r2SCAN+D4 predicts that As1 I1 Se1 [P2_1/c, no. 14] has a V/N of 31 Å^3/atom. Experiment gives it a volume of 30.09 Å³/atom (diffraction). DFT-r2SCAN predicts that rock-salt cesium iodide has a V/N of 59 Å^3/atom. Experiment gives CsI (Pm-3m) a volume of 47.62 Å³/atom (diffraction). DFT-HSE06 gives α-CsSnI3 [Pm-3m] a V/N of 49 Å^3/atom. When CsSnI3 (Pnma) is measured, the volume is 43.59 Å³/atom (300 K, diffraction). DFT-r2SCAN gives rubidium hexafluorogermanate (Rb2GeF6) [P-3m1, no. 164] a V/N of 16 Å^3/atom. Experimentally, it has a volume of 15.61 Å³/atom (diffraction). DFT-PBE predicts that Ca1 Ho5 I1 O12 [P1, no. 1] has a V/N of 14 Å^3/atom. r2SCAN+rVV10 predicts that Tl2GeAs2 [Ibam] has a V/N of 27 Å^3/atom. DFT-PBEsol gives Li2 Na1 S6 Y3 [C2/m, no. 12] a V/N of 20 Å^3/atom. r2SCAN+rVV10 gives Cl3 Cs1 Sc1 [P6_3/mmc, no. 194] a V/N of 28 Å^3/atom. DFT-r2SCAN predicts that P1 Pt5 Sc1 [P4/mmm, no. 123] has a V/N of 16 Å^3/atom. DFT (LDA) predicts that AlB2-type hafnium diboride [P6/mmm, no. 191] has a V/N of 10 Å^3/atom. Experiment gives it a volume of 9.90 Å³/atom (diffraction). DFT-PBEsol predicts that Ga2 Mg2 Zn1 [Fdd2, no. 43] has a V/N of 18 Å^3/atom. r2SCAN+D4 gives Br1 I1 Zn1 [Pmmn, no. 59] a V/N of 33 Å^3/atom. MEAM (force field) predicts that 6H-silicon carbide (-0.8% axial strain in the [0001] direction) has a V/N of 10 Å^3/atom. Measurements on unstrained SiC (6-layer polytype, P63mc) find a volume of 10.36 Å³/atom (diffraction). DFT-PBEsol predicts that Ag1 Pb1 Th1 [P6_3mc, no. 186] has a V/N of 25 Å^3/atom. DFT-r2SCAN predicts that B4 Mo2 Ta1 V1 [Amm2, no. 38] has a V/N of 10 Å^3/atom. DFT-PBEsol gives Al1 In2 N3 [Imm2, no. 44] a V/N of 14 Å^3/atom.